KTlO2 in #166 | r²SCAN | mean Bader basin volume (K): 17.9 Å³ | mean Bader basin volume (Tl): 16.4 Å³ | mean Bader basin volume (O): 14.3 Å³
8H-ZnS, under 6 GPa pressure | r2SCAN+D4 | volume: 18.1 Å³ per atom [measured: ZnS (8-layer polytype, P63mc) at ambient pressure: volume = 19.71 Å³/atom (diffraction)]
NiWP2 in P63/mmc, (10-10) surface, 8.6 Å film | HSE | calculated band gap: 0.00 eV
Sm(IO3)3 in #14, Li_i center, assuming phase equilibrium with the bulk decomposition products | r2SCAN with HSE06 band edges (remark: further charges may be stable) | formation energy with Fermi level in mid gap: 0.99 eV
LuBiO4 in #15 | r²SCAN (remark: without LO-TO splitting) | highest zone-center phonon frequency: 642 cm⁻¹
Ba2CuAs3 in Fmmm | r2SCAN+rVV10 | mean Bader charge (Ba): 1.32 e | mean Bader charge (Cu): -0.10 e | mean Bader charge (As): -0.85 e
zinc-blende GeC in F-43m | HSE (remark: doubtful: it includes the strain energy of another functional's geometry) | energy of mixing from Ge and C in the Fd-3m structure: 353.8 meV/atom
C8H23Cl2N3V in #9 | r2SCAN+rVV10 | mean Bader basin volume (N): 12.4 Å³ | mean Bader basin volume (H): 6.8 Å³ | mean Bader basin volume (V): 9.2 Å³ | mean Bader basin volume (C): 8.9 Å³ | mean Bader basin volume (Cl): 33.3 Å³
CaScInO4 in #36 | r²SCAN | volume: 12.3 Å³ per atom
AgMn7O12 in #204 | r2SCAN+U | unscreened plasma energy of free electrons: 2.66 eV | sunlight absorbed by an opaque piece: 73 % | daylight through a 10 nm film: 68 % | mean interband ε2 from 800 to 2500 nm: 4.7
Ba3Ir2H12 in #164 | HSE | electronic permittivity: 3.79 | refractive index: 1.95 | birefringence: 0.019 | reflectance below the gap: 0.103 | electronic polarisability: 26.6 Å³ per formula unit
CuTaS3 in #11 | r2SCAN+rVV10 | electron mass within layers: 0.37 m_e | electron density of states mass: 1.3 m_e | effective density of conduction states at 300 K: 3.7e+19 per cm³ | distance to the next conduction band: 0.20 eV | hole mass: 1.1 m_e | hole mass within layers: 0.86 m_e
Rb8AuI4Br3 in R-3m | r2SCAN+rVV10 | energy above hull: 20 meV/atom | cohesive energy: 2.91 eV/atom | density: 3.82 g/cm³ | formation energy with spin-orbit coupling: -1.595 eV/atom
Sr2IrPt3Sb4 in #115 | r²SCAN | mean Bader basin volume (Sr): 19.0 Å³ | mean Bader basin volume (Ir): 25.1 Å³ | mean Bader basin volume (Pt): 25.8 Å³ | mean Bader basin volume (Sb): 22.8 Å³
Ge2TeI2 in #166 | r2SCAN+rVV10 | energy above hull: 34 meV/atom | cohesive energy: 2.88 eV/atom | density: 5.51 g/cm³ | formation energy with spin-orbit coupling: -0.167 eV/atom
face-centered cubic Pt, ε_[001] = +3%, uniaxial | GFN1-xTB (tight binding) | energy relative to the unstrained cell: 1.610 meV/atom | uniaxial stress, positive in tension: 1.009 GPa
ordered CaNi2Ge0.5Si1.5 in #115 | r²SCAN | unscreened plasma energy of free electrons: 5.05 eV | least unscreened plasma energy over polarisations: 3.69 eV | lowest plasmon: 16.48 eV | plasmonic quality −ε1/ε2 at 633 nm: 0.80 | sunlight absorbed by an opaque piece: 35 % | daylight through a 10 nm film: 41 %
Ba2CuOsO6 in #139 | r2SCAN+U | formation energy: -2.03 eV per atom
ScIr3B4 in #176 | r²SCAN | permittivity at 633 nm (ε1): 21 | permittivity at 633 nm (ε2): 22
FeCo3 in #123 | r2SCAN with spin–orbit coupling | spin magnetisation: 2.17 T
Ta4CS5 in C2/m | r²SCAN | interband ε2 (3 eV): 13 | interband ε2 (5 eV): 8.0
zinc-blende AlSb | OFR2 | elastic constant C33: 85.2 GPa | elastic constant C44: 39.4 GPa | elastic constant C66: 39.4 GPa [measured: C44 = 41.6 GPa (cubic ZnS structure)]
RbAsBrF3 in P-1 | r²SCAN | mean Bader basin volume (Rb): 27.0 Å³ | mean Bader basin volume (As): 15.7 Å³ | mean Bader basin volume (Br): 41.0 Å³ | mean Bader basin volume (F): 15.9 Å³
(BixCr1−x)2Te3 (x = 0.875) in #166, disordered solid solution | r2SCAN+rVV10 | mixing energy: 9.5 meV/atom | interaction parameter: 0.217 eV per shared site | net spin moment: 0.15 μB/atom | density: 7.43 g/cm³ | volume above Vegard's law: 0.9 %
KYHP3O10 in #2 | r²SCAN | energy above hull: 0.0 meV/atom | cohesive energy: 5.49 eV/atom | density: 3.08 g/cm³
TlCrSeO6 in P312 | r²SCAN | states at the Fermi level per eV per atom of its element (Tl 6s): 0.003 | states at the Fermi level per eV per atom of its element (Tl 6p): 0.002 | states at the Fermi level per eV per atom of its element (Cr 3d): 0.19 | states at the Fermi level per eV per atom of its element (Se 4p): 0.003 | states at the Fermi level per eV per atom of its element (O 2p): 0.017
LaFeGe in P4/nmm | HSE | elastic constant C33: 48.96 GPa | elastic constant C44: 17.87 GPa | highest zone-centre vibration of the computed cell: 283.0 cm⁻¹ | Poisson's ratio (Hill average): 0.257 | longitudinal speed of sound in a polycrystal: 3.801 km/s | transverse speed of sound in a polycrystal: 2.174 km/s
BaAl4O7 in #31, evaluated at temperature T = 600 K | r²SCAN | median free path (heat carriers): 1.3 nm | median speed (heat carriers): 2.1 km/s | median lifetime (heat carriers): 0.67 ps
CuInGeSe4 in #82 | r²SCAN | calculated band gap: 1.05 eV [measured: CuInGeSe4 (tetragonal): band gap = 1.26 eV]
LiSmP4O12 in #15 | r²SCAN | highest polar longitudinal frequency: 1336 cm-1
tetragonal AgInSe2(110) on a chalcopyrite AgGaTe2(110) substrate | r2SCAN+rVV10 with dielectric-dependent hybrid r2SCAN band edges (remark: not checked against measurements) | valence offset (film less substrate): -0.58 eV | conduction offset (film less substrate): -0.69 eV
LaAu5Ga3 in #63 | r²SCAN | electrons per atom (filled shells, La 5d): 1.9 | band centre from the Fermi level (filled shells, La 5d): -2.62 eV | electrons per atom (filled shells, La 4f): 0.2 | band centre from the Fermi level (filled shells, La 4f): -2.06 eV | electrons per atom (filled shells, Au 5d): 9.6 | band centre from the Fermi level (filled shells, Au 5d): -5.09 eV